With AFQMC, we obtain for Li2TlAsO4 [I-42m] a cohesive energy of 4.180 eV/atom.
With AFQMC, we obtain for SrZnAl2O5 [C2] a cohesive energy of 5.437 eV/atom.
Calculations on magnesium metagermanate ilmenite with AFQMC yield a cohesive energy of 5.179 eV/atom.
With r²SCAN, we obtain for Ba7Ca [Fm-3m] a cohesive energy of 2.01 eV/atom and a density of 3.26 g/cm³.
With r²SCAN, we obtain for Li4U3NpS8 [R-3m] a cohesive energy of 4.94 eV/atom, a density of 6.02 g/cm³ and a formation energy with spin-orbit coupling of -1.733 eV/atom.
Calculations on Cs2KTaPo4 [I-42m] with r2SCAN+rVV10 yield a cohesive energy of 3.29 eV/atom, a density of 5.99 g/cm³ and a formation energy with spin-orbit coupling of -0.648 eV/atom.
Measurements on BaPuO3 (Pm-3m) find a density of 8.52 g/cm³ (cubic). Measurements on BaPuO3 (Pnma) find a formation enthalpy of -1661 kJ/mol, or -3.443 eV per atom (a second-law value, by Knudsen-cell mass spectrometry). With r²SCAN, we obtain for barium plutonate [Pm-3m] a cohesive energy of 6.05 eV/atom, a density of 8.41 g/cm³ and a formation energy with spin-orbit coupling of -3.321 eV/atom.